First-principles data

Within HSE06, Zn15PdTe15 (space group Pmn21) is found to have a bandgap calculated with spin–orbit coupling (SOC) of 1.46 eV.
Within r2SCAN, Y₃W₂N₆ (space group I4/mmm, No. 139) is found to have a bandgap calculated with spin–orbit coupling (SOC) of 0.00 eV.
In the lab, NaSn2As2 (R-3m) shows a band gap of 0 eV (metallic, no gap). Within r2SCAN+rVV10, NaSn2As2 (space group R-3m) is found to have a bandgap calculated with spin–orbit coupling (SOC) of 0.00 eV.
Within r2SCAN, Mg₁₄CoSn (space group P6̄m2, No. 187) is found to have a bandgap calculated with spin–orbit coupling (SOC) of 0.00 eV.